Ca1 Ga3 La1 O7 (space group Cmm2) was studied in r²SCAN, where its non-SOC r2SCAN band gap equals 3.97 eV.
C8H5F (space group P21) was studied in r²SCAN+rVV10, where its mean Bader charge on carbon atoms equals 0.02 e and its mean Bader charge on fluorine atoms equals -0.69 e.
Hf7 Sc1 (space group Immm) was studied in r²SCAN, where its volume-normalized absorption cross section of a small nanosphere in water (400–700 nm) equals 14 μm²/μm³ and its volume-normalized absorption cross section of a small nanosphere in water (700–1350 nm) equals 3.8 μm²/μm³.
Ni1 Sb2 U1 (space group P4/nmm) was studied in r²SCAN, where its lightness (L*) equals 74, its CIELAB red-green coordinate a* equals 6, its CIELAB b* equals 0.00 and its C* (CIELAB color) equals 6.
Ga3 Pd1 Sr2 (space group Pmm2) was studied in r²SCAN, where its Re εr at 633 nm wavelength equals -5.8 and its imaginary permittivity ε″ at 633 nm equals 14.
Within GGA-PBEsol, Fe5B2Si (space group I4/mcm) (+2.4% uniaxial strain along [100], other dimensions held) is found to have a total magnetic moment per atom of 1.0 μB per atom. In the lab, unstrained Fe5B2Si (tetragonal Cr5B3-type, I4/mcm) shows a saturation moment per atom of 1.169 μB (powder, 10 K, M(H) magnetisation).
Cu1 In2 Sb1 Se2 (space group F222) was studied in HSE12s, where its theoretical E_gap equals 0.3 eV.
Br1 Cl1 Eu2 F2 (space group P4mm) (at 300 K) was studied in r²SCAN, where its phonon thermal conductivity equals 2.1 W/mK, its lattice thermal conductivity κ_pure of isotopically pure material equals 2.1 W/mK, its phonon thermal conductivity for a grain size of 100 nm equals 1.7 W/mK, its thermal diffusivity of the lattice equals 1.1 mm²/s, its isochoric heat capacity Cv equals 1.90 MJ/(m³ K) and its heat-capacity-weighted mean anharmonic linewidth relative to frequency (%) equals 2.7.
Within r²SCAN, Cu4 Pt1 Zn5 (space group P4/mmm) is found to have a platinum 5d density of states at the Fermi energy per eV per platinum atom of 0.22, a copper 3d density of states at the Fermi energy per eV per copper atom of 0.066 and a zinc 3d density of states at the Fermi energy per eV per zinc atom of 0.007.
Au1 Eu2 In4 Pd1 (space group Amm2) was studied in r²SCAN, where its ΔHf equals -0.7 eV per atom.
CuCd2F8 (space group C2/m) was studied in r²SCAN, where its E_hull equals 37 meV per atom, its atomisation energy per atom equals 3.12 eV per atom and its calculated density equals 5.38 g/cm³.
Fr1 In1 Te2 (space group P63/mmc) was studied in r²SCAN (remark: without LO-TO splitting), where its highest Γ-point phonon frequency equals 159 1/cm.
Hole carriers in Al1 F4 Tl1 (space group I4/mcm) was studied in r²SCAN with spin–orbit coupling, where its largest ratio of power factor to scattering time at 300 K equals 20 ×10¹⁰ W/(m K² s), its largest ratio of power factor to scattering time at 600 K equals 39 ×10¹⁰ W/(m K² s) and its largest ratio of power factor to scattering time at 900 K equals 50 ×10¹⁰ W/(m K² s).
Within r²SCAN, a (010)-oriented surface of Au5 Ba5 Sr1 (space group C2/m) (Au5 Ba5 Sr1-terminated, with Au5 Ba5 Sr1 beneath) is found to have a work function φ of 2.4 eV.
Within r²SCAN, Lu1 Si2 (space group Cmcm) is found to have a V/N of 19 Å3/atom. In the lab, Lu1 Si2 (P6/mmm) shows a volume of 16.31 Å³/atom (diffraction).
Within r²SCAN and PBEsol+U, Fe2 La2 S5 (space group Cmc21) is found to have a strongest infrared line wavenumber of 213 1/cm, an integrated intensity of the strongest infrared absorption band of 780 km/mol and a sum of IR intensities of 4585 km/mol.